hybrid DFT (HSE06) gives As_Si in amorphous O-La-Si (18.2 at.% La and 18.2 at.% Si, balance O) (⟨…⟩ over sites) (remark: this method failed its lab check; a learned potential made the glass) a donor level (0/1+) above Ev of 3.64 eV, a donor level (0/1+) below Ec of 2.20 eV, an acceptor level (1-/0) above Ev of 2.08 eV, an acceptor level (1-/0) below Ec of 3.76 eV, a transition level (1-/1+) above Ev of 2.86 eV and a transition level (1-/1+) below Ec of 2.98 eV.
r2SCAN+rVV10 gives the 119Sn Mössbauer spectrum of BaSnAsO in P63mc an isomer shift (IS) at the Sn site relative to CaSnO3 or SnO2 of 2.20 mm/s, a Sn quadrupole splitting of 0.56 mm/s, a principal component of the electric field gradient at the tin site of -6.71 ×10²¹ V/m² and a ηQ(Sn) of 0.00.
r2SCAN+rVV10 gives Zn5Te4Se in P3m1 a m*_DOS (electrons) of 0.21 mₑ, an effective density of states at the conduction band edge at 300 K of 2.4e+18 per cm³, an energy of the next conduction band above the lowest one of 0.43 eV, a valence-band hole effective mass of 0.84 mₑ, a valence band DOS mass of 1.2 mₑ and a valence band effective density of states Nv at 300 K of 3.4e+19 per cm³.
DFT (r2SCAN) predicts that La4Ti3O12 in R-3 has a mean atomic volume Vat (T = 300 K) of 12.48 Å3/atom, a theoretical density at a temperature of 300 K of 6.24 g/cm3, a B_static of 163 GPa and a volumetric elastic modulus at 0 K of 159 GPa. Experimentally, it has a volume of 12.33 Å³/atom (diffraction).